- BaCdOSe [P63mc]: r2SCAN+D4 ΔEf -1.89 eV/atom
- La2NiZn [Amm2, orthorhombic]: r²SCAN atomic volume 25.6 A^3/atom
- bixbyite In2O3 [Ia-3], Al on In's site next to Mg on In's site: HSE06 (remark: the host may rearrange around Al_In–Mg_In(+1); the host may rearrange around Al_In–Mg_In(+2)) (2+/1+) double donor level above the valence band 0.25 eV, (2+/1+) double donor level below the conduction band 2.36 eV
- HfMgN2 [Pnma, orthorhombic]: r²SCAN atomisation energy per atom including spin-orbit effects 5.96 eV/atom
- NiRhW2 [Pmm2, orthorhombic]: r²SCAN spectral position of the reflectivity minimum 480 nm, reflectivity at the bottom of the spectral dip 54 %
- PdTiO4 [I41md]: r²SCAN Vzz(Ti) -2.88 ×10²¹ V/m², asymmetry parameter of the electric field gradient at Ti 0.60, Ti quadrupolar coupling magnitude 17.2 MHz, highest Ti NQR frequency 3.55 MHz
- FeTi5(PO4)6 [P1]: r2SCAN+U Fe 3d electron count per atom (filled states) 6.1, band center ε_3d − E_VBM of occupied Fe states -3.50 eV, Ti 3d electron count per atom (filled states) 2.0, band center ε_3d − E_VBM of occupied Ti states -4.12 eV, P 3p electron count per atom (filled states) 1.0, band center ε_3p − E_VBM of occupied P states -7.61 eV
- Cd4OF6 [P42/nmc]: r²SCAN static k value 8.4
- β-CN2Sr [R-3m, rhombohedral], 2 GPa: PET-OMat-S (machine-learned potential) atomic volume 17.0 A^3/atom; vs lab value: CN2Sr (R-3m) at ambient pressure: volume 17.12 Å³/atom (293 K, diffraction)
- As12BaIr4 [Im-3, cubic]: r²SCAN interband ε2 at 3 eV 20, interband ε2 at 5 eV 14
- FeNi3 [P-6m2]: r2SCAN with spin–orbit coupling spin-only saturation magnetization μ₀M_s 1.28 T; vs lab value: FeNi3 (phase not stated): saturation magnetisation 1.22 T
- Y2PdPtGa4 [Amm2]: r²SCAN ρλ along the worst axis 20.8 ×10⁻¹⁶ Ω m²
- Ba3O9TiWZn [P63mc, hexagonal]: r²SCAN (remark: signs depend on the cell's orientation) second-order non-linear optical coefficient d33 -1.94 pm/V, second-order non-linear optical coefficient d31 1.04 pm/V
- Ag4Pt4Bi [I4/mmm]: PET-OMat-S (machine-learned potential) atomic volume 17.7 A^3/atom
- hexagonal close-packed Tl: B3LYP unit-cell parameter a 3.692 Å, unit cell dimension c 5.648 Å; vs lab value: a = 3.457, c = 5.525 Å (hcp, 291 K)
- Al3Ca2Mn [P63/mmc, hexagonal]: r²SCAN net magnetization 0.00 μB per atom